## B2 LaMg [Pm-3m, No. 221]
r2SCAN results
cell volume per atom: 31 A^3/atom
lab value: volume 31.29 Å³/atom (diffraction)

## LiAlSi [F-43m]
PBEsol results
cell volume per atom: 17 A^3/atom
lab value: volume 17.38 Å³/atom (diffraction)

## ThO(CN2) [C2/m]
r2SCAN results
cell volume per atom: 13 A^3/atom

## orthorhombic HoO(IO3) [Pca2_1, No. 29]
r2SCAN+D4 results
cell volume per atom: 14 A^3/atom

## zinc-blende aluminum phosphide [F-43m, No. 216], biaxial ε∥ = -1%, (001) plane
rSCAN results
cell volume per atom: 20 A^3/atom

## RhTe2 [Pa-3]
PBEsol results
cell volume per atom: 22 A^3/atom
lab value: volume 22.27 Å³/atom (diffraction)

## Pd5Ga3 [Cmmm]
r2SCAN results
cell volume per atom: 15 A^3/atom
lab value: Pd5Ga3 (Pbam): volume 14.35 Å³/atom (diffraction)

## CsAu3Te2 [P-3m1]
r2SCAN results
cell volume per atom: 36 A^3/atom

## hexagonal Tb3W2B10 [P6/mmm, No. 191]
PBE results
cell volume per atom: 11 A^3/atom

## tetragonal ZnGeSn2N4 [I-4, No. 82], biaxial ε∥ = -2.4%, (001) plane
PBEsol results
cell volume per atom: 14 A^3/atom

## cubic In3S4 [Fd-3m, No. 227]
r2SCAN+rVV10 results
cell volume per atom: 24 A^3/atom
lab value: volume 22.02 Å³/atom (diffraction)

## Li2BaBi2S2 [R-3m]
r2SCAN+rVV10 results
cell volume per atom: 29 A^3/atom

## NiAs-type rhodium monotelluride
r2SCAN+D4 results
cell volume per atom: 20 A^3/atom
lab value: volume 19.51 Å³/atom (diffraction)

## hexagonal LiPt [P-6m2, No. 187]
r2SCAN results
cell volume per atom: 14 A^3/atom
lab value: volume 13.62 Å³/atom (diffraction)

## tetragonal Bi2HfO4Se [P4/mmm, No. 123]
vdW-DF-cx results
cell volume per atom: 15 A^3/atom

## trigonal LiMnTe2 [P3m1, No. 156]
r2SCAN results
cell volume per atom: 30 A^3/atom